Simulation summary

When TlBa2PuO6 [No. 12] is calculated with r2SCAN+U, the cell volume per atom is 18.1 Å³ per atom.
We ran r2SCAN meta-GGA on Sr2ScAuO6 [Fm-3m] and found that its cell volume per atom is 12.9 Å³ per atom.
We ran r2SCAN meta-GGA on Na4Al3Si3O12Br [P-43n] and found that its cell volume per atom is 15.4 Å³ per atom. Measurements on Na4Al3Si3O12Br (P-43n) find a volume of 15.48 Å³/atom (293 K, diffraction).
When CuAsS2 [No. 148] is calculated with r2SCAN meta-GGA, the cell volume per atom is 21.4 Å³ per atom.
We ran HSE06 hybrid DFT on Sr2SnO4 [Cmce] (at 2.5 GPa) and found that its cell volume per atom is 14.5 Å³ per atom.
We ran r2SCAN+rVV10 on K3Pa2PuSe6 [No. 12] and found that its cell volume per atom is 29.2 Å³ per atom.
When CoPt4 [No. 87] is calculated with r2SCAN meta-GGA, the cell volume per atom is 14.7 Å³ per atom.
When MgYIr2Ga2 [No. 164] is calculated with HSE12s, the cell volume per atom is 17.5 Å³ per atom.
We ran r2SCAN meta-GGA on Sc4In2O9 [No. 165] and found that its cell volume per atom is 12.0 Å³ per atom.
We ran r2SCAN meta-GGA on ordered Sn0.5Ge0.25Si0.25 [No. 187] and found that its cell volume per atom is 28.0 Å³ per atom.
We ran PET-OMat-S (machine-learned potential) on ordered Cd0.25Zn0.75Te [No. 121] and found that its cell volume per atom is 31.1 Å³ per atom.
When InNbS2 [No. 187] is calculated with r2SCAN meta-GGA, the cell volume per atom is 20.2 Å³ per atom.
When Co2Sn3 [No. 167] is calculated with PET-OMat-S (machine-learned potential), the cell volume per atom is 19.7 Å³ per atom.
We ran rev-vdW-DF2 on SnPtS4 [P-3m1] (+3% uniaxial strain along [1-100]) and found that its cell volume per atom is 20.9 Å³ per atom.
When LaIr2GeSi [No. 107] is calculated with r2SCAN meta-GGA, the cell volume per atom is 18.2 Å³ per atom.
We ran r2SCAN meta-GGA on Mo2P [No. 11] and found that its cell volume per atom is 14.9 Å³ per atom.
We ran rev-vdW-DF2 on Nb3TeI7 [No. 156] ([11-20] axis strained uniaxially by -0.8%) and found that its cell volume per atom is 31.6 Å³ per atom.
We ran r2SCAN meta-GGA on CsNaThO3 [No. 11] and found that its cell volume per atom is 21.5 Å³ per atom.
When Zr3Cu2Al [P4/mmm] is calculated with r2SCAN meta-GGA, the cell volume per atom is 17.9 Å³ per atom.
We ran r2SCAN meta-GGA on Y2TiRh4P3 [No. 115] and found that its cell volume per atom is 16.3 Å³ per atom.
When BiCuTe2 [No. 62] is calculated with r2SCAN meta-GGA, the cell volume per atom is 30.4 Å³ per atom.
We ran r2SCAN meta-GGA on Y3MnGa3 [No. 12] and found that its cell volume per atom is 22.5 Å³ per atom.
We ran PBEsol+D3(BJ) on I [No. 139] (at a pressure of 4 GPa) and found that its cell volume per atom is 30.4 Å³ per atom. In experiments on I (Cmce) at ambient pressure, the volume is 42.63 Å³/atom (diffraction).
We ran r2SCAN+rVV10 on Ca4AsAt5 [No. 12] and found that its cell volume per atom is 37.9 Å³ per atom.